Mg2Sc6O (No. 225) was studied in DFT-PBEsol, where its E_form equals -0.7 eV per atom.

Within r²SCAN+rVV10, In6SnBi4 (No. 187) is found to have a maximum ρλ over the transport axes of 24.9 ×10⁻¹⁶ Ω m².

Rb3NaV2Br9 (No. 12) was studied in r²SCAN+U+rVV10, where its convex hull distance ΔE_hull equals 47 meV atom⁻¹ and its volumetric mass density equals 4.05 g/cm³.

HfZrBi (No. 129) was studied in DFT-r2SCAN, where its interband imaginary permittivity ε″ at 0.5 eV equals 46, its interband imaginary permittivity ε″ at 0.75 eV equals 29, its interband imaginary permittivity ε″ at 1 eV equals 27, its interband imaginary permittivity ε″ at 1.25 eV equals 20, its interband imaginary permittivity ε″ at 1.5 eV equals 18 and its interband imaginary permittivity ε″ at 2 eV equals 20.

Conduction-band electrons in BaSc2Si3O10 (No. 11) was studied in r²SCAN + SOC (remark: The electrons are so heavy that they may hop rather than move in bands, which the calculation assumes), where its (PF/τ)_max (300 K) equals 6.7 ×10¹⁰ W/(m K² s) and its (PF/τ)_max (600 K) equals 6.5 ×10¹⁰ W/(m K² s).

SrCaNCl (P21/m) was studied in a hybrid's calculation of manganese's light (HSE06 ΔSCF on r²SCAN+U's structure, scaled to measurement), where its photon energy of Mn(II) emission equals 1.52 eV.

Within DFT-r2SCAN, LiCa2SbO (No. 123) is found to have a mean atomic volume of 20 Å³ per atom.

Sr2Nb2O7 (Cmc21) (-3% biaxial strain in the (001) plane) was studied in DFT-r2SCAN, where its longest O bond length in the first coordination shell equals 2.465 angstrom and its ε⊥ (normal to the (001) plane) equals 3.331 %.

pretulite (ScPO4) was studied in DFT-r2SCAN, where its rms atomic displacement of scandium per Cartesian direction at 0 K equals 0.040 angstrom, its rms atomic displacement of phosphorus per Cartesian direction at 0 K equals 0.037 angstrom and its rms atomic displacement of oxygen per Cartesian direction at 0 K equals 0.054 angstrom.

ordered Ga0.6Al0.4As0.6P0.4 (No. 8) (applied [001]–[010] shear of +1.5%) was studied in DFT-r2SCAN, where its lowest optical phonon frequency at Γ (imaginary shown as negative) equals 74.61 cm⁻¹.

Ag2GeSeS2 (No. 36) was studied in r²SCAN+rVV10, where its E_form equals -0.3 eV per atom.

Within DFT-HSE06, a neutral Mg vacancy (site 1 of 4) in Mg2CdZnO4 (Pm) (32-atom cell) is found to have a calculated energy gap between occupied and unoccupied states of 1.111 eV, a total spin moment per cell of 2 Bohr magnetons and a largest local magnetic moment (spin contribution) of 0.641 Bohr magnetons.

Sc8C2N3 (No. 12) was studied in DFT-r2SCAN, where its volumetric mass density equals 3.61 g/cm³, its formation energy with respect to competing phases equals 23 meV atom⁻¹, its cohesive energy Ec equals 6.02 eV per atom and its N(EF) equals 0.31 per eV per atom.

Within DFT-HSE06, Ba2YBiO6 (No. 148) is found to have a calculated E_gap of 3.8 eV.

Within PET-MAD-S 1.6+D3(BJ) (machine-learned potential), GaAlPSb (P-4m2) is found to have a bulk modulus B of 65 GPa.

YPtZn4 (Cmcm) was studied in DFT-r2SCAN, where its yttrium 4d density of states at the Fermi energy per eV per yttrium atom equals 1.05, its platinum 5d density of states at the Fermi energy per eV per platinum atom equals 0.18 and its zinc 3d density of states at the Fermi energy per eV per zinc atom equals 0.009.